Computed values

Crystal; Symmetry; System; Theory; Remark; Result; measured
(110)-oriented cubic Eu3GaO surface; Pm-3m, #221; -; r2SCAN; -; surface energy 0.73 J/m²; -
NaSr3Gd(PO4)3F; P-3; -; r2SCAN; -; magnetisation 0.29 T; -
monoclinic NiWO4; P2/c, #13; +0.75% biaxial strain in the (010) plane; PBEsol; "not the ground state; without LO-TO splitting"; highest zone-center phonon 823 cm⁻¹; unstrained NiWO4 (monoclinic wolframite, P2/c): highest zone-centre phonon = 892 cm⁻¹ (single crystal, 300 K, polarized Raman scattering)
K2SiAs2; Ibam; electrons; r²SCAN with spin–orbit coupling; -; "Seebeck coefficient at 900 K (doping 1e+18 per cm³) -702 μV/K; Seebeck coefficient at 900 K (doping 1e+19 per cm³) -509 μV/K; Seebeck coefficient at 900 K (doping 1e+20 per cm³) -314 μV/K; Seebeck coefficient at 900 K (doping 1e+21 per cm³) -145 μV/K"; -
triclinic C11H13Br2N3Ni; P-1, #2; -; r²SCAN+rVV10; -; "nearest neighbours (H–C) 1.08 Å; nearest neighbours (N–C) 1.34 Å; nearest neighbours (N–Ni) 1.98 Å; nearest neighbours (Ni–Br) 2.41 Å"; -
AgP15; P-1; interstitial H; r²SCAN+rVV10 with HSE06 band edges; -; "transition level above valence band (+1/-1) 1.27 eV; transition level below conduction band (+1/-1) 0.38 eV"; -
orthorhombic In3Al2NSb4; Imm2, #44; -; SevenNet-l3i5 (machine-learned potential); -; lowest optical phonon at the zone centre (negative if imaginary) 37.80 cm⁻¹; -
SrNi2Ge; P63/mmc; (10-10) surface, ending in half a plane of Ge over SrNi2; r2SCAN; -; surface energy 1.39 J/m²; -
tetragonal TlAgMnI4; I-4, #82; -; r²SCAN+U+rVV10; -; "Neel temperature 1.2 K; mean field temperature 2.4 K; Curie Weiss temperature -6.5 K; magnon bandwidth 0.45 meV; fastest magnon speed 0.30 km/s; slowest magnon speed 0.09 km/s"; -
scheelite TmVO4; -; -; r2SCAN; -; bulk modulus 168 GPa; -
rhombohedral Li3In3RhO8; R-3m, #166; -; r2SCAN; -; electron effective mass 2.60 electron masses; -
Ni11Mn2O13; P-1; -; r²SCAN+U; -; "largest atomic moment 4.18 μB; magnetisation 0.00 T; lead of parallel spins over the best other order -100 meV per magnetic atom"; -
trigonal CsAgGa2Br8; P-3, #147; -; r²SCAN+rVV10; -; "energy above hull 0.0 meV/atom; cohesive energy 2.93 eV/atom; density 4.48 g/cm³"; -
glassy Sr0.45Si0.39Al0.16O1.47; -; -; r2SCAN; a learned potential made the glass; formation energy -3.171 eV/atom; -
orthorhombic Pd2CuGe; Cmcm, #63; -; r2SCAN; -; "shear modulus 33.6 GPa; Young's modulus 94.2 GPa; Poisson ratio 0.40; density 10.3 g/cm³; hydrostatic bulk modulus 158 GPa; universal anisotropy index 0.90"; -
(100)-oriented tetragonal ordered Ge0.25Si0.75 surface; P-4m2, #115; outermost layer GeSi, subsurface 2 Si, from the bulk band edges; HSE06; -; surface ionization energy 5.28 eV; -
CrB-type NiB; -; -; PBEsol; -; volume 7.8 Å³ per atom; volume = 8.02 Å³/atom (diffraction)
monoclinic Pd8GeP2; C2/m, #12; -; r2SCAN; -; "colour CIELAB (L*) 78; colour CIELAB (a*) 0.00; colour CIELAB (b*) 6; colour CIELAB (C*) 6"; -
hexagonal Pd6In2Sb; P-62m, #189; -; r2SCAN; -; "absorption of a small sphere in water (400 to 700 nm) 21 μm²/μm³; absorption of a small sphere in water (700 to 1350 nm) 6.1 μm²/μm³"; -
hexagonal YbZnSn; P6_3mc, #186; -; r2SCAN; -; "states at the Fermi level per eV per atom of its element (Yb 5d) 0.22; states at the Fermi level per eV per atom of its element (Yb 4f) 0.49; states at the Fermi level per eV per atom of its element (Zn 3d) 0.005; states at the Fermi level per eV per atom of its element (Sn 5s) 0.005; states at the Fermi level per eV per atom of its element (Sn 5p) 0.11"; -
orthorhombic BeSnAsP; I2_12_12_1, #24; -; r2SCAN; -; volume 21.0 Å³ per atom; -
SnAsTe3; R3m; -; optB86b-vdW; -; "density 6.48 g/cm³; energy above competing phases 28 meV/atom; states at Fermi level 0.55 per eV per atom"; -
orthorhombic HoRhZn; Pnma, #62; -; r2SCAN; -; "states at the Fermi level per eV per atom of its element (Ho 5d) 0.54; states at the Fermi level per eV per atom of its element (Rh 4d) 0.29; states at the Fermi level per eV per atom of its element (Zn 3d) 0.008"; -
GaP/AlAs1−xPx (x = 0.6875) heterostructure, pseudomorphic on GaAs0.25P0.75(001); -; -; HSE06 with spin–orbit coupling; -; "electron barrier from the first layer into the second -0.443 eV; hole barrier from the first layer into the second 0.403 eV; theoretical first layer's gap 2.075 eV; theoretical second layer's gap 2.035 eV"; -